formula & space group & system & method & remark & result & expt. \\
\hline
monoclinic Pb₂Cu₁₀O₁₆Se₄Cl₇ & Cm & - & r²SCAN+rVV10 shifted to the HSE06 gap & - & index of refraction along b at a wavelength of 589 nm 2.01; refractive index (589 nm, 48° from c) 2.05; refractive index for 589 nm light polarised at an angle of 28° to the a-axis 2.13 & - \\
YMoB4 & Pbam & - & r²SCAN + SOC & The undoped crystal's own electrons and holes change the coefficient by 10 μV/K or more up to 10¹⁸ per cm³ at 300 K, up to 10¹⁹ at 600 K and up to 10²⁰ at 900 K, and the second set's often at heavier doping and lower temperature too. Those values, of which some even have their sign reversed, hang on the gap, and on giving electrons and holes the same relaxation time. r2SCAN usually makes a gap too narrow. HSE06 gives these bands a gap of 0.54 eV & intrinsic σ/τ along c at 300 K 0.018 ×10¹⁸ per Ω m s; intrinsic σ/τ along c at 600 K 1.3 ×10¹⁸ per Ω m s; intrinsic σ/τ along c at 900 K 6.1 ×10¹⁸ per Ω m s & - \\
LiYOSe & P4/nmm & - & DFT (r2SCAN) & - & valence-band hole effective mass within the ab plane 0.54 mₑ; effective hole mass along the crystallographic c axis 1.8 mₑ & - \\
cubic GaPtZrLi & F4̄3m & ε_biax = +4.5% in the (001) plane, all other strains zero & DFT (r2SCAN) & - & E_strained − E_unstrained 53.57 meV/atom; ⟨σ_∥⟩ (tension positive) 11.18 GPa & - \\
rhombohedral Co₉Mn₂Sc & R3̄m & - & DFT (r2SCAN) & - & EFG tensor eigenvalue V_zz for Sc 3.24 ×10²¹ V/m²; Sc quadrupolar asymmetry parameter η_Q 0.00; absolute value of the nuclear quadrupole coupling constant of scandium 17.2 MHz; highest ν_NQR(Sc) 3.69 MHz; EFG tensor eigenvalue V_zz for Mn 0.69 ×10²¹ V/m²; Mn quadrupolar asymmetry parameter η_Q 0.00 & - \\
tetragonal Sr₂Ra₂Sb₂O & I4/mmm & - & r²SCAN+rVV10 & - & distance to the convex hull 0.0 meV/atom; crystal binding energy relative to isolated atoms 4.05 eV atom⁻¹; theoretical density 6.15 g/cm³; DFT+SOC formation energy -1.812 eV atom⁻¹ & - \\
monoclinic Ga₃CoZr₂ & Cm & - & DFT (r2SCAN) & - & largest on-site spin moment (sphere-integrated) 1.31 μB & - \\
triclinic ordered Sn₀.₅Ge₀.₅Se₀.₁₂₅Te₀.₈₇₅ & P1 & neutral antisite selenium on the germanium sublattice (Se_Ge) (site 1 of 4), 32-atom simulation cell, with respect to the elemental phases & DFT-PBEsol & - & defect formation enthalpy ΔH_f 0.98 eV & - \\
orthorhombic Sn₃SeS₂ & Pnma & - & hybrid DFT (HSE06) & - & calculated bandgap 1.02 eV & - \\
tetragonal Zn₄Cu₄Sr & I4/m & - & DFT (r2SCAN) & - & nearest-neighbour spacing d(Cu–Cu) 2.37 Å; minimum copper–zinc bond distance d_min 2.43 Å; minimum strontium–zinc bond distance d_min 3.29 Å & - \\
ZnSe(100) (F4̄3m)/CuBr(100) (F4̄3m) heterostructure, fit 2 & - & - & r²SCAN+rVV10 with HSE06 band edges & not checked against measurements & valence band lineup (ZnSe measured from CuBr) -0.74 eV; conduction band lineup (ZnSe measured from CuBr) -0.58 eV & - \\
triclinic TaMnO₄ & P1̄ & - & Boltzmann equation in r²SCAN & without scattering by spins & κ_L,max/κ_L,min (r2SCAN, 300 K) 2.11; smallest principal value of the lattice thermal conductivity tensor at 300 K calculated with the r²SCAN functional 5.13 W m-1 K-1; Tr(κ_L)/3 at 300 K from DFT (r2SCAN) and the Boltzmann transport equation 8.18 W m-1 K-1 & - \\
inverse Heusler Mn2CoGe & F-43m & -0.75% biaxial strain in the (001) plane & DFT-PBEsol & doubtful & orbital part of the moment on the most strongly magnetic element 0.018 μB; E_strained − E_unstrained 0.788 meV/atom; ⟨σ_∥⟩ (tension positive) -1.476 GPa & - \\
ZnAgRhH6 & F-43m & - & PET-OMAD-S (machine-learned potential) & - & lowest zone-center optical phonon frequency (negative if imaginary) -498.9 cm^-1 & - \\
alpha-TeO₂ & P4₁2₁2 & (001) biaxial strain, ε = +1% & DD-RSH-CAM & - & calculated bandgap 4.68 eV & unstrained TeO2 (P41212): band gap = 3.58 eV (powder, 295 K, diffuse reflectance) \\
tetragonal Al₂InMg & P4mm & - & DFT (r2SCAN) & - & nearest-neighbour spacing d(Al–Al) 2.83 Å; minimum magnesium–aluminum bond distance d_min 2.98 Å; nearest-neighbour spacing d(In–In) 3.04 Å & - \\